[DFT-PBE] EuAg5 [P6/mmm]: mean atomic volume = 21.9 A^3/atom [measured: volume = 21.17 Å³/atom (diffraction)]
[DFT-PBEsol] Y3CuAg2In3 [P-62m, No. 189]: formation enthalpy = -0.50 eV/atom
[r²SCAN+U] KCoVO4 [I-4]: magnetization M = 0.00 μB/atom
[r²SCAN+rVV10] InTe (indium monotelluride) [P-3m1, No. 164]: ρ_calc = 5.63 g/cm^3, decomposition energy (negative if stable) = -36 meV/atom, cohesive energy = 3.01 eV/atom [measured: InTe (I4/mcm): density = 6.29 g/cm³ (298 K)]
[PET-MAD-S 1.6 (machine-learned potential)] Cs3FBr2 [P-6m2, No. 187] (remark: without LO-TO splitting): top zone-centre optical mode = 156 cm-1
[hybrid DFT (HSE06)] Si7PH7 [Pm, No. 6]: computed E_gap = 2.30 eV
[PET-OMAD-S (machine-learned potential)] OsSe2 [Pa-3]: mean atomic volume = 17.4 A^3/atom [measured: volume = 17.52 Å³/atom (diffraction)]
[r²SCAN+rVV10] Ga2TeS2 [I41md, No. 109]: ε_s = 8.6